* LuPuO4 in P4/mmm: DFT (r2SCAN) (remark: the magnetic order is undecided) largest atomic magnetic moment 2.92 μ_B, magnetisation μ$_{0M}$ 0.48 T, magnetic energy difference ΔE = E$_{other}$ − E$_{FM}$ (lowest-energy other order) 0.0 meV per magnetic atom
* CaIn$_4$Pd in Pmma: DFT (r2SCAN) V/N 23.7 Å^3/atom
* Al$_3$Rh$_2$Ru in P$\bar{3}$m1: DFT-PBEsol V/N 13.1 Å^3/atom
* Cr4Se3S in P2: DFT (r2SCAN) V/N 18.7 Å^3/atom
* NiP$_8$Ti in P$\bar{3}$1c, wavelength: 633, thickness: 10: DFT-PBEsol minimum principal-axis plasma energy ħω_p,min 3.01 eV, median-to-maximum ratio of the plasma frequencies along the three principal axes 0.91, reflectance (633 nm) 54 %, plasmonic quality factor −ε$_1$/ε$_2$ at 633 nm 0.00, lightness index L* 78, a* -2
* fcc Ir in Fm-3m: GFN1-xTB (tight binding) V/N 15.2 Å^3/atom [measured: volume = 14.15 Å³/atom (diffraction)]
* GeSSe in P3m1, under uniaxial strain of -0.5% in the [0001] direction: PBE+D3(BJ) C$_{44}$ 11.46 GPa, Poisson's ratio (Hill) 0.269
* tetragonal BiBrO in P4/nmm: r2SCAN+rVV10 volumetric mass density 8.08 g/cm^3, formation energy with respect to competing phases -90 meV atom⁻¹, cohesive energy E$_c$ 3.59 eV atom⁻¹ [measured: density = 8.082 g/cm³ (tetragonal, E0_1 type)]
* CoFe$_3$O$_6$ in P$\bar{1}$: r2SCAN+U magnetisation μ$_{0M}$ 0.12 T, magnetic energy difference ΔE = E$_{other}$ − E$_{FM}$ (lowest-energy other order) -261 meV per magnetic atom
* 3C-SiC in F-43m: PBE+D2 V/N 10.3 Å^3/atom [measured: volume = 10.35 Å³/atom (diffraction)]
* YSc2AlN4 in Cmmm: DFT (LDA) (remark: doubtful: it includes the strain energy of another functional's geometry) formation enthalpy -2.01 eV atom⁻¹
* Mg$_3$Sb$_2$ in P$\bar{3}$m1, under uniaxial strain of -0.5% in the [11$\bar{2}$0] direction: DFT (r2SCAN) strain energy 0.113 meV atom⁻¹, stress along the uniaxial loading direction (positive for tension) -0.275 GPa
* quadruple perovskite BiMn$_7$O$_{12}$ in Cm: r2SCAN+U formation enthalpy -1.92 eV atom⁻¹
* InRh$_2$Sc in P4/mmm: DFT-PBEsol phonon-limited resistivity along the most conductive direction at 300 K 11.29 micro-ohm cm, resistivity anisotropy ρ$_{max}$/ρ$_{min}$ 15.14, resistivity due to phonon scattering at 77 K, calculated with Ziman's formula 2.72 micro-ohm cm, temperature coefficient of resistivity (TCR) due to electron-phonon scattering at 300 K 0.36 % per K, Drude transport lifetime τ$_{tr}$ at T = 300 K 26.1 fs, DFT-PBEsol intraband plasma frequency 3.38 eV
* TlMgCl3 in Pnma: DFT (r2SCAN) formation enthalpy -1.80 eV atom⁻¹
* La2Sb in I4/mmm: r2SCAN+rVV10 formation enthalpy -1.09 eV atom⁻¹ [measured: formation enthalpy = -293.8 kJ/mol (300 K, direct-reaction isoperibol calorimetry)]
* HfSSe in P2$_1$/m, sheet, 2L: PBE+D3(BJ) cleavage energy E$_{cl}$ 0.41 J/m²
* CuNbTe$_4$Tl$_2$ in C2: r2SCAN+rVV10 total (electronic + ionic) dielectric constant 21.9
* CaHfLu$_2$O$_6$ in P$\bar{1}$: DFT (r2SCAN) volumetric mass density 8.85 g/cm^3, formation energy with respect to competing phases 109 meV atom⁻¹, cohesive energy E$_c$ 7.06 eV atom⁻¹
* CoF$_4$Li in Cmmm: r2SCAN+U computed direct gap E$_g$^dir 2.57 eV
* Al$_2$CuRh in P3m1, lattice parameters set to AgCuAl$_2$ values: WC average Fermi velocity 5.376 10⁵ m/s
* CHfN$_2$Zr$_2$ in I4/mmm: vdW-DF-cx formation enthalpy -1.86 eV atom⁻¹
* BLiO$_3$Zn in Cm: hybrid DFT (HSE06) computed direct gap E$_g$^dir 5.67 eV, volumetric mass density 3.49 g/cm^3
* CuLuTe$_2$ in P3m1: hybrid DFT (HSE06) computed VBM–CBM gap 1.21 eV